r2SCAN+U predicts that CaFeGaO$_4$ (Cmcm) has an electron band mass of 9.40 m_0. HSE06 hybrid DFT gives Ca2GaIrO6 (P21/c) a calculated band gap of 1.45 eV. r2SCAN meta-GGA gives CsH$_5$P$_2$O$_6$ (C2/c) an effective hole mass along a direction tilted 3° from the c axis of 3.2 m_0 and a hole eff. mass (3° from bc-plane normal) of 18 m_0. r2SCAN+U gives GaTiIrO$_5$ (Cc) a calculated band gap of 1.37 eV. DFT-LDA gives neutral Mg$_{\mathrm{Ni}}$ in MgNi (P6$_3$/mmc) (supercell size: 36 atoms, chemical potential limit: Ni-rich) (remark: doubtful: it includes the strain energy of another functional's geometry) an E$_f$ of 0.79 eV. r2SCAN meta-GGA gives Ca$_2$AgF$_6$ (P$\bar{1}$) a paramagnetic Curie–Weiss temperature of 5.4 K. r2SCAN with HSE06 band edges gives Ge$_{\mathrm{B}}$ in neodymium metaborate (NdB$_3$O$_6$) (C2/c) (8f site at (0.23, 0.43, 0.08), most favorable growth conditions for the defect) (remark: further charges may be stable) a formation energy with the Fermi level at midgap of 1.66 eV. r2SCAN meta-GGA gives RhPt$_3$ (R$\bar{3}$m) a ΔE$_f$ of 0.00 eV/atom. AM05 predicts that KOsF6 (R-3) has an atomic volume of 16.5 Å³ per atom. In experiments on it, the volume is 15.14 Å³/atom (diffraction). rev-vdW-DF2 predicts that beryllium bromide (BeBr$_2$) (Pmc2$_1$) has a ΔE$_f$ of -1.01 eV/atom. In the lab, BeBr2 (Ibam) shows a formation enthalpy of -353.5 kJ/mol (298.15 K). r2SCAN+rVV10 gives C$_{35}$H$_{33}$NO$_4$S (P1) a nearest-neighbour C–H distance of 1.08 Å, a nearest-neighbour C–O distance of 1.22 Å, a shortest C–C bond length of 1.34 Å, a nearest-neighbour O–S distance of 1.44 Å and a nearest-neighbour C–N distance of 1.46 Å. r2SCAN meta-GGA predicts that La$_4$Pd$_{12}$Ag (Im$\bar{3}$m) has a K$_0$ of 117 GPa. r2SCAN meta-GGA predicts that a (11$\bar{2}$)-oriented surface of Mn$_5$Ga (C2/m) has a work function of 3.88 eV. r2SCAN meta-GGA predicts that Zn$_4$TeSe$_2$S (I$\bar{4}$2m) has a C$_{11}$ of 88.6 GPa, a C$_{12}$ of 50.9 GPa, a C$_{13}$ of 51.4 GPa, a C$_{33}$ of 88.4 GPa, a C$_{44}$ of 41.6 GPa and a C$_{66}$ of 40.5 GPa. r2SCAN with spin–orbit coupling gives free carriers (electrons) in RuP$_3$ (P$\bar{1}$) (remark: The undoped crystal's own electrons and holes change the coefficient by 10 μV/K or more up to 10¹⁸ per cm³ at 900 K, and the second set's often at heavier doping and lower temperature too. Those values hang on the gap, and on giving electrons and holes the same relaxation time. r2SCAN usually makes a gap too narrow. HSE06 gives these bands a gap of 1.91 eV) a thermoelectric power (TEP) at 300 K with doping of 1e+18 per cubic centimetre of -538 μV/K, a thermoelectric power (TEP) at 300 K with doping of 1e+19 per cubic centimetre of -342 μV/K, a thermoelectric power (TEP) at 300 K with doping of 1e+20 per cubic centimetre of -163 μV/K and a thermoelectric power (TEP) at 300 K with doping of 1e+21 per cubic centimetre of -56 μV/K. r2SCAN+rVV10 gives C$_{26}$H$_{18}$Br$_2$Cl$_2$CuN$_4$O$_6$S$_2$ (P$\bar{1}$) an on-site magnetic moment m_Cu of 0.62 μB. an optimally tuned hybrid with spin-orbit coupling predicts that SrIn2O4 (Pnma) (on the r2SCAN structure) has a calculated band gap of 4.05 eV. Experimentally, SrIn2O4 (Pnma) has a band gap of 3.8 eV (orthorhombic, powder, UV-vis diffuse reflectance). r2SCAN+rVV10 gives a (100)-oriented surface of Cs$_2$Si$_2$Te$_2$S$_3$ (P2$_1$3) a surface energy γ of 0.20 J/m². HSE06+D3(BJ) gives a Be-on-Ag substitution in AgC₄N₃ (Ima2) (1 out of 4) a calculated largest energy gap near the Fermi level of 2.811 eV, a calculated energy gap between occupied and unoccupied states of 0.947 eV, a net spin magnetic moment per cell of 1 μB and a largest local magnetic moment (spin contribution) of 0.083 μB. r2SCAN meta-GGA predicts that ZrCoRhAl (F$\bar{4}$3m) has an intensity reflection coefficient at 450 nm of 47 %, an intensity reflection coefficient at 550 nm of 48 %, an intensity reflection coefficient at 633 nm of 45 % and an intensity reflection coefficient at 650 nm of 45 %. r2SCAN meta-GGA gives EuAsO$_3$ (P2$_1$/m) a magnetization of 1.06 T and a spin polarization of the density of states at the Fermi level of 75 %. a dielectric-dependent hybrid with spin–orbit coupling gives AgNbO3/Ba0.5Ca0.5TiO3 on AgNbO3(001) (remark: this method failed a lab check: barrier for electrons) a CBO (second layer relative to the first layer) of 0.570 eV. r2SCAN meta-GGA predicts that a (100)-oriented surface of Fe$_3$Al$_2$B$_2$ (P2/m) (Al-terminated, with Fe and FeAlB beneath) has a magnetization integrated within the sphere around each topmost Fe atom of 2.03 μB. r2SCAN+rVV10 with HSE06 band edges gives cubic ZrO$_2$(110) covered by trigonal SiO$_2$(10$\bar{1}$0) a VBO (film relative to the substrate) of -0.08 eV and a CBO (film relative to the substrate) of 2.78 eV.